{"compound": "monoclinic ordered Rb0.5K1.5ZnAsH", "space_group": "Pm", "system": "uniaxially strained by -1.2% along [001]", "method": "r²SCAN", "cell volume per atom [Å³/atom]": 26.2}
{"compound": "trigonal WNbC2", "space_group": "P31m", "method": "r2SCAN+SOC", "cell volume per atom [Å³/atom]": 11.6}
{"compound": "monoclinic Hf2Ti3MoSi4", "space_group": "Pm", "method": "GGA-PBEsol", "cell volume per atom [Å³/atom]": 15.6}
{"compound": "ZrGeO4", "space_group": "I41/a", "system": "-1% biaxial strain in the (001) plane", "method": "HSE", "cell volume per atom [Å³/atom]": 10.3, "experiment": "unstrained ZrGeO4 (I41/a): volume 10.41 Å³/atom (diffraction)"}
{"compound": "Ba2CaB18", "space_group": "P4/mmm", "method": "r²SCAN", "cell volume per atom [Å³/atom]": 10.8}
{"compound": "tetragonal ordered Hg0.75Zn0.25Te", "space_group": "I-42m", "method": "r2SCAN+rVV10", "cell volume per atom [Å³/atom]": 32.9}
{"compound": "triclinic C16H32CoN2O16P4", "space_group": "P-1", "method": "r2SCAN+rVV10", "cell volume per atom [Å³/atom]": 9.4}
{"compound": "Sr3AuN", "space_group": "Pm-3m", "method": "HSE", "cell volume per atom [Å³/atom]": 27.8}